Calculated properties

Ca2Cu4Ga3Ge (P-4m2, no. 115) was studied in r2SCAN, where its EFG V_zz (Ca) equals 0.74 ×10²¹ V/m², its EFG asymmetry parameter η at the Ca site equals 0.71, its Ca NQCC (absolute value) equals 0.734 MHz, its highest NQR transition frequency for Ca equals 0.149 MHz, its EFG V_zz (Ge) equals -7.90 ×10²¹ V/m² and its EFG asymmetry parameter η at the Ge site equals 0.00. Within r2SCAN, GdMnSi (P4/nmm, no. 129) is found to have a ⟨V_Bader⟩(Gd) of 20.2 Å^3, a ⟨V_Bader⟩(Mn) of 13.8 Å^3 and a ⟨V_Bader⟩(Si) of 25.2 Å^3. Within r2SCAN, Ti2AlN (R3m, no. 160) is found to have a modulus of rigidity of 128 GPa, an elastic modulus of 306 GPa, a Poisson's ratio of 0.19, a ρ of 4.34 g/cm3, a modulus of hydrostatic compression of 166 GPa and an A^U of 0.03. Experimentally, Ti2AlN (211 MAX phase, P63/mmc) has a Young's modulus of 277 GPa. Experimentally, Ti2AlN (H phase, P63/mmc) has a density of 4.29 g/cm³ (from X-ray lattice parameters). Experimentally, Ti2AlN (MAX phase, hexagonal, P63/mmc) has a shear modulus of 124 GPa. Experimentally, Ti2AlN (P63/mmc) has a Poisson's ratio of 0.238 (ultrasonic pulse echo) and a bulk modulus of 169 GPa (powder, synchrotron X-ray diffraction in a diamond anvil cell to about 50 GPa). Within r2SCAN, LaPtGa2Al4 (P4/mmm, no. 123) is found to have a La 5d contribution to N(E_F) in states per eV per La atom of 0.27, a La 4f contribution to N(E_F) in states per eV per La atom of 0.13, a Pt 5d contribution to N(E_F) in states per eV per Pt atom of 0.044, a Ga 4s contribution to N(E_F) in states per eV per Ga atom of 0.024, a Ga 4p contribution to N(E_F) in states per eV per Ga atom of 0.20 and an Al 3p contribution to N(E_F) in states per eV per Al atom of 0.17. AlGa3N3P (Cm, no. 8) was studied in r2SCAN (remark: without LO-TO splitting), where its maximum zone-center phonon frequency (no LO-TO splitting) equals 606 cm-1. Within r2SCAN, Pd2Al5 (C2/c, no. 15) is found to have a mean net atomic charge of Pd from Bader analysis of -3.33 e and a mean net atomic charge of Al from Bader analysis of 1.33 e. Y3MgSc3Se8 (R-3m, no. 166) was studied in r2SCAN, where its EFG V_zz (Y) equals 0.61 ×10²¹ V/m², its EFG asymmetry parameter η at the Y site equals 0.78, its EFG V_zz (Mg) equals 0.07 ×10²¹ V/m², its EFG asymmetry parameter η at the Mg site equals 0.00, its Mg NQCC (absolute value) equals 0.313 MHz and its highest NQR transition frequency for Mg equals 0.094 MHz. An In-for-Cd substitution in wurtz-stannite Li2CdSnS4 was studied in r²SCAN with HSE06 band edges (remark: further charges may be stable), where its number of unpaired spins in charge state +1 equals 0.00 and its number of unpaired spins in charge state 0 equals 1.